Calculated properties

[r2SCAN+U] V2InO5 in Cmcm, no. 63: average volume per atom = 12.1 A^3/atom
[DFT-r2SCAN] AuNiS2 in R-3m, no. 166: PDOS(EF) of nickel 3d orbitals per eV per atom of Ni = 0.45, PDOS(EF) of gold 5d orbitals per eV per atom of Au = 0.12, PDOS(EF) of sulfur 3p orbitals per eV per atom of S = 0.39
[DFT-r2SCAN] Ca2Au3Ga2 in Cmcm: nearest-neighbour bond length d(Au–Ga) = 2.58 Å, nearest-neighbour bond length d(Ca–Au) = 3.07 Å
[DFT-r2SCAN] CuZr4Si in P4/mcc, no. 124: Drude plasma energy ħΩ_p = 2.96 eV, Fermi velocity vF (rms) = 2.51 ×10⁵ m/s, λ × ρ0 = 15.9 ×10⁻¹⁶ Ω m², plasma frequency along the direction where it is lowest = 2.67 eV, ωp,max = 3.46 eV, electrical resistivity times electron mean free path (ρ·λ) for transport along the best axis = 12.3 ×10⁻¹⁶ Ω m²
[r2SCAN+D3(BJ)] lanthanum dibromide (LaBr2) in R3m, no. 160, biaxially strained by +2.4% in the (0001) plane: mean Fermi speed = 0.964 10⁵ m/s, total energy per atom referenced to zero strain = 7.231 meV atom⁻¹, average in-plane stress (tensile positive) = 1.312 GPa
[HSE06+D3] ferroelectric lithium tantalate: calculated VBM–CBM gap = 5.53 eV; vs expt.: band gap = 4.53 eV (powder, diffuse reflectance)
[DFT-r2SCAN] PtMg2Ac in Cmcm, no. 63: mean Bader basin volume V_Bader of Ac = 30.5 Å³, mean Bader basin volume V_Bader of Mg = 12.3 Å³, mean Bader basin volume V_Bader of Pt = 44.6 Å³
[DFT-r2SCAN] CrAl2S4 in I-4, no. 82: 16 component of the elastic stiffness tensor in Voigt notation = -3.9 GPa
[BEEF-vdW] Mo2Se3Te in P-1, no. 2, ordering with P-1 symmetry, 46% of pairs unlike: density of states within about 0.4 eV of the Fermi energy = 0.310 states/eV per atom
[DFT-r2SCAN] RhPt2Sb in P4/mmm, no. 123: Sb 5p orbital occupancy per atom = 3.0, centroid of the occupied Sb 5p PDOS (EF = 0) = -6.00 eV
[DFT-HSE06] WRu3 in P4/mmm (remark: doubtful): mean Fermi speed = 6.115 10⁵ m/s
[r2SCAN+U shifted to the HSE06 gap] CoMg4O5 in P-1, no. 2: refractive index in the long-wavelength limit = 1.77, electronic dielectric constant = 3.13, real refractive index (589 nm) = 1.79, zero-frequency electronic birefringence Δn(0) = 0.003, birefringence (λ = 589 nm) = 0.004, reciprocal dispersive power = 52
[DFT-r2SCAN] Ga2AgSr in R-3m, no. 166: wavelength of the reflectance dip = 470 nm, reflectance at the local minimum of the reflection spectrum = 37 %
[DFT-r2SCAN] InZn2Mg2 in P4/mbm, no. 127: daylight transmission at 10 nm thickness = 20 %, width of the hyperbolic region = 0.00 eV, mean imaginary part of the interband dielectric function from 800 to 2500 nm = 50
[DFT-r2SCAN] monoclinic hafnium oxide, V_Hf-V_O associate (remark: v_Hf–v_O(-4) may not be converged; v_Hf–v_O(-5) may not be converged; at or just beyond a band edge in HSE06): trap level Et − Ev (-5/-4) = 5.02 eV
[mBJ] ZnAuCuGeS4 in I-4, no. 82: orientationally averaged effective hole mass (harmonic average) = 1.181 m0
[DFT-r2SCAN] Ta4ZrS8 in P6_3/mmc, no. 194: Vzz at the Zr nucleus = -10.3 ×10²¹ V/m², ηQ(Zr) = 0.00, size of the Zr NMR quadrupolar coupling CQ = 43.7 MHz, highest nuclear quadrupole resonance frequency of zirconium = 13.1 MHz
[DFT-HSE06] Ni2PtRuSi8 in P-1, no. 2, Li_Ni center, 1 out of 6: density of states within about 0.4 eV of the Fermi energy = 0.202 states/eV per atom
[DFT-r2SCAN] Ca2Sr3O5 in R-3m, no. 166: E_form = -3.05 eV per atom
[HSE06, corrected for spin-orbit coupling] tetragonal TlS in I4/mcm: calculated VBM–CBM gap = 1.40 eV; vs expt.: band gap = 0.9 eV
[HSE06 + SOC] Be2MgAs2 in P-3m1, no. 164, hole-type charge carriers: thermopower S with 1e+18 carriers/cm³ at 600 K = 504 μV K⁻¹, thermopower S with 1e+19 carriers/cm³ at 600 K = 312 μV K⁻¹, thermopower S with 1e+20 carriers/cm³ at 600 K = 158 μV K⁻¹, thermopower S with 1e+21 carriers/cm³ at 600 K = 62 μV K⁻¹
[DFT-r2SCAN] Pt3Mo in R-3m, no. 166: calculated VBM–CBM gap = 0.00 eV
[DFT-r2SCAN] cadmium diarsenide (CdAs2) in I4_122, no. 98: volumetric mass density = 5.71 g/cm³, signed distance to the hull of all other phases (positive above) = -31 meV atom⁻¹, cohesive energy = 2.41 eV per atom; vs expt.: density = 5.88 g/cm³ (tetragonal)
[r2SCAN+rVV10] Np2AcNa3Te6 in C2/m, no. 12: average Bader charge of Na = 0.86 e, average Bader charge of Ac = 1.89 e, average Bader charge of Np = 1.68 e, average Bader charge of Te = -1.30 e